Calculated properties

cubic GdY3O6 [Ia-3, No. 206] | r²SCAN | volume: 15.1 Å³ per atom
trigonal RbInSiO4 [P31c, No. 159] | r2SCAN shifted to the HSE06 gap | refractive index at 589 nm (across c): 1.64 | refractive index at 589 nm (along c): 1.60
C32H24N2O2 [P-1] | r2SCAN+rVV10 | energy above hull: 186 meV/atom | cohesive energy: 5.35 eV/atom | density: 1.42 g/cm³
AgGaS2 [P3m1] | r2SCAN+D3(BJ) | computed smallest direct gap: 1.513 eV [experiment: AgGaS2 (chalcopyrite, I-42d): band gap 2.73 eV (300 K)]
Sr2AlVO6 [Fm-3m], temperature: 300, grain: 20, mass of: Sr, mass: 40.0 | Boltzmann equation in the hybrid HSE06, with Sr's mass set to 40 | share of the lattice thermal conductivity that is tunnelling between modes at 300 K by the Boltzmann equation in HSE06, with one element's mass changed: 11.16 % | share of the heat-carrying phonons' scattering that is by four-phonon collisions at 300 K by the Boltzmann equation in HSE06, with one element's mass changed: 13.1 % | free path beyond which half of the heat is carried at 300 K by the Boltzmann equation in HSE06, with one element's mass changed: 8.3 nm | lattice thermal conductivity along a at 300 K by the Boltzmann equation in HSE06, with one element's mass changed: 8.15 W/(m K) | lattice thermal conductivity along b at 300 K by the Boltzmann equation in HSE06, with one element's mass changed: 8.15 W/(m K) | lattice thermal conductivity along c at 300 K by the Boltzmann equation in HSE06, with one element's mass changed: 8.15 W/(m K)
tetragonal SrEuH2I2 [P4mm, No. 99] | r2SCAN+rVV10 | exfoliation energy: 16.4 meV/Å² | exfoliation energy: 49 meV/atom | layer step in vacuum level: 0.05 eV
monoclinic Ba3CrZr2O9 [C2/m, No. 12] | r2SCAN+U | electron mass (along b): 0.72 m_e | electron mass (at 20° from [101]): 1.1 m_e
rhombohedral Fe3AlN4 [R3m, No. 160], (0001) plane strained biaxially by +1.2% | MACE-MPA-0 (machine-learned potential) | volume: 10.3 Å³ per atom
rhombohedral CaHf4S8 [R-3m, No. 166] | r²SCAN | states at the Fermi level: 0.31 per eV per atom
orthorhombic Ce2AcUO8 [Pmmm, No. 47] | r2SCAN+U | energy above hull: 49 meV/atom | density: 8.55 g/cm³
AuCu3-type YbPd3 | r²SCAN | volume: 16.9 Å³ per atom [experiment: volume 17.04 Å³/atom (diffraction)]
cubic Mg4B6O12Se [I-43m, No. 217] | r²SCAN | mean phonon frequency (Mg): 328 cm-1 | mean phonon frequency (B): 834 cm-1 | mean phonon frequency (O): 583 cm-1 | mean phonon frequency (Se): 153 cm-1
PdGe(101)/SiO2(001) [P41212] stack | r2SCAN+rVV10 with HSE06 band edges (remark: this method failed a lab check: a barrier's change between two metals on one substrate) | electron barrier: 3.82 eV | hole barrier: 3.73 eV
HfRhPt4 [C2/m] | r²SCAN | unscreened plasma energy of free electrons: 4.71 eV | least unscreened plasma energy over polarisations: 4.23 eV | plasmonic quality −ε1/ε2 at 633 nm: 0.43 | sunlight absorbed by an opaque piece: 33 % | daylight through a 10 nm film: 21 % | width of hyperbolic range: 0.00 eV
K2Al2Sb2O9 [P-3c1], (10-12) surface | r²SCAN | surface ionization energy: 4.99 eV
tetragonal Sr4Hf3O10 [I4/mmm, No. 139], (110) plane strained biaxially by +1% | MACE-MPA-0 (machine-learned potential) | energy relative to the unstrained cell: 2.434 meV/atom | mean in-plane stress, positive in tension: 2.609 GPa
orthorhombic CoNiRh [Imm2, No. 44] | r²SCAN | magnetisation: 1.20 T | spin polarisation at Fermi level: -66 %
tetragonal GaAl4N2P3 [I-4m2, No. 119], (001) plane strained biaxially by -2.4% | GGA-PBEsol | lowest optical phonon at the zone centre (negative if imaginary): 80.11 cm⁻¹
monoclinic Ba2GaSn4 [P21/m, No. 11] | r²SCAN | volume: 34.5 Å³ per atom
trigonal Pu2AsI2 [P-3m1, No. 164] | r2SCAN+rVV10 | net moment: 2.20 μB per atom
rhombohedral BaSrPI [R3m, No. 160] | r2SCAN+rVV10 shifted to the HSE06 gap | computed onset above band gap: 0.03 eV | onset of direct absorption at 10 per μm: 2.71 eV | direct absorption at 589 nm: 0.00 per μm | efficiency of an ideal solar cell 0.5 μm thick by direct absorption: 19.0 %
orthorhombic Eu3NbN4 [Fmm2, No. 42] | r²SCAN | site moments (Nb): 0.05 μB
Li8CeSe6 [R-3] | r2SCAN shifted to the HSE06 gap | computed onset above band gap: 0.35 eV | onset of direct absorption at 10 per μm: 2.53 eV | direct absorption at 589 nm: 0.00 per μm | efficiency of an ideal solar cell 0.5 μm thick by direct absorption: 12.9 %
orthorhombic La4CoIr [Cmmm, No. 65] | r²SCAN | states at the Fermi level: 0.74 per eV per atom
monoclinic Cs2Ni3PuF12 [C2/m, No. 12] | r2SCAN+U | magnetisation: 0.078 T
triclinic Fe4OF6 [P-1, No. 2] | r2SCAN+U shifted to the HSE06 gap | refractive index at long wavelengths: 1.66 | electronic permittivity: 2.75 | refractive index at 589 nm: 1.68 | birefringence at long wavelengths: 0.017 | birefringence at 589 nm: 0.018 | Abbe number: 41
monoclinic Ba2LaBiO6 [C2/m, No. 12] | r²SCAN | shear modulus: 43.0 GPa | Young's modulus: 115 GPa | Poisson ratio: 0.33 | density: 7.00 g/cm³ | hydrostatic bulk modulus: 114 GPa | universal anisotropy index: 1.1
monoclinic C4H2N3O4Rb [P21/c, No. 14] | r2SCAN+rVV10 | energy above hull: 175 meV/atom | cohesive energy: 5.18 eV/atom | density: 2.56 g/cm³
Ag6NiRh2Au3 [Cmmm] | PBEsol+DMFT | largest lasting moment of a d shell in the paramagnet: 0.709 μB | largest instantaneous moment of a d shell: 1.202 μB
tetragonal TiNbAs [P4/nmm, No. 129], in the unit cell of TiNbSb | r²SCAN | density of states within about 0.2 eV of the Fermi level: 0.659 states/eV per atom
NiGa on 3C-SiC(110) | r2SCAN with HSE06 band edges (remark: this method failed its lab check) | electron barrier: 0.47 eV | hole barrier: 1.75 eV
monoclinic LiNb5O8 [P21/c, No. 14] | r²SCAN | computed least direct gap: 0.10 eV